Remeika phase Sn₁₃Co₄Gd₃
functional: r²SCAN
energy above the ground-state hull: 31 meV atom⁻¹
cohesive energy: 3.92 eV per atom
DOS at EF: 0.36 per eV per atom
band-structure Sommerfeld coefficient γ_band: 17.0 mJ/(mol K²)
crystallographic density Dx: 8.68 g/cm3
formation energy with SOC: -0.247 eV per atom

Al₂Zn₁₀Y in Fmmm
functional: r²SCAN
energy above the ground-state hull: 24 meV atom⁻¹
cohesive energy: 2.19 eV per atom
DOS at EF: 0.22 per eV per atom
band-structure Sommerfeld coefficient γ_band: 6.8 mJ/(mol K²)
crystallographic density Dx: 6.57 g/cm3

ordered SrNi₂Sn₀.₅Ge₁.₅ in P4̄m2
functional: r²SCAN
energy above the ground-state hull: 64 meV atom⁻¹
cohesive energy: 4.16 eV per atom
DOS at EF: 0.56 per eV per atom
band-structure Sommerfeld coefficient γ_band: 6.65 mJ/(mol K²)
crystallographic density Dx: 6.87 g/cm3
formation energy with SOC: -0.449 eV per atom

SnAuHf₄N₂ in P6̄m2
functional: r²SCAN
energy above the ground-state hull: 70 meV atom⁻¹
cohesive energy: 6.36 eV per atom
DOS at EF: 0.34 per eV per atom
band-structure Sommerfeld coefficient γ_band: 6.40 mJ/(mol K²)
crystallographic density Dx: 13.54 g/cm3
formation energy with SOC: -1.157 eV per atom

NH4CN7 in P21
functional: r²SCAN+rVV10
50 K vibrational entropy: 20 J/(mol K)
100 K vibrational entropy: 56 J/(mol K)
200 K vibrational entropy: 118 J/(mol K)
298 K vibrational entropy: 169 J/(mol K)
600 K vibrational entropy: 292 J/(mol K)
1000 K vibrational entropy: 413 J/(mol K)

zirconium(IV) telluride (ZrTe2) in C2/m
functional: r²SCAN+rVV10
energy above the ground-state hull: 75 meV atom⁻¹
cohesive energy: 4.65 eV per atom
DOS at EF: 0.28 per eV per atom
band-structure Sommerfeld coefficient γ_band: 1.98 mJ/(mol K²)
crystallographic density Dx: 7.19 g/cm3
formation energy with SOC: -0.977 eV per atom
observed: ZrTe2 (P-3m1): cohesive energy = 4.58 eV per atom (heats of formation), density = 6.38 g/cm³, formation enthalpy = -294.1 kJ/mol (powder, 298.15 K, fluorine combustion calorimetry)

AuAgPd₆ in P4/mmm
functional: r²SCAN
energy above the ground-state hull: 9 meV atom⁻¹
cohesive energy: 3.90 eV per atom
DOS at EF: 1.00 per eV per atom
band-structure Sommerfeld coefficient γ_band: 18.80 mJ/(mol K²)
crystallographic density Dx: 12.63 g/cm3
formation energy with SOC: -0.047 eV per atom

CoBO3 in R-3c
functional: r²SCAN, quasi-harmonic to first order, at constant pressure, with the electrons' part, if any
heat capacity at constant pressure at 300 K (r2SCAN): 71.5 J/(mol K)

NbGa₄O₈ in C2/m
functional: PBEsol+DMFT
remark: doubtful: the k-mesh, or the interpolation on it, may be too coarse
electronic specific heat coefficient Cel/T: 11.13 mJ/(mol K²)

Th₃CeN₄ in Cmmm
functional: r²SCAN
energy above the ground-state hull: 1 meV atom⁻¹
cohesive energy: 6.85 eV per atom
DOS at EF: 0.47 per eV per atom
band-structure Sommerfeld coefficient γ_band: 8.80 mJ/(mol K²)
crystallographic density Dx: 10.8 g/cm3
formation energy with SOC: -1.732 eV per atom

Mg8AgIn2 in P4/mmm
functional: r²SCAN
energy above the ground-state hull: 47 meV atom⁻¹
cohesive energy: 2.02 eV per atom
DOS at EF: 0.33 per eV per atom
band-structure Sommerfeld coefficient γ_band: 8.6 mJ/(mol K²)
crystallographic density Dx: 3.59 g/cm3

Cu₃AlCo₃ in Imm2
functional: PBEsol+DMFT
electronic specific heat coefficient Cel/T: 92.19 mJ/(mol K²)

chalcopyrite SnBeAs₂
functional: r²SCAN+rVV10, harmonic, at constant volume
r²SCAN-calculated harmonic lattice heat capacity Cv at 298 K: 86.8 J/(mol K)

In15GaBi4 in P4/mmm
functional: r²SCAN+rVV10
energy above the ground-state hull: 57 meV atom⁻¹
cohesive energy: 2.60 eV per atom
DOS at EF: 0.45 per eV per atom
band-structure Sommerfeld coefficient γ_band: 21.4 mJ/(mol K²)
crystallographic density Dx: 8.11 g/cm3
formation energy with SOC: 0.039 eV per atom

Sr2SnGeN in P21/m
functional: r²SCAN+rVV10
energy above the ground-state hull: 55 meV atom⁻¹
cohesive energy: 3.99 eV per atom
DOS at EF: 0.24 per eV per atom
band-structure Sommerfeld coefficient γ_band: 2.80 mJ/(mol K²)
crystallographic density Dx: 5.04 g/cm3
formation energy with SOC: -0.749 eV per atom

cadmium hydroxide chloride (Cd(OH)Cl) in P6₃mc
functional: r²SCAN+rVV10
Cv(50 K): 22.0 J/(mol K)
Cv(100 K): 42.4 J/(mol K)
Cv(200 K): 63.6 J/(mol K)
Cv(298 K): 74.4 J/(mol K)
Cv(600 K): 86.0 J/(mol K)
Cv(1000 K): 90.4 J/(mol K)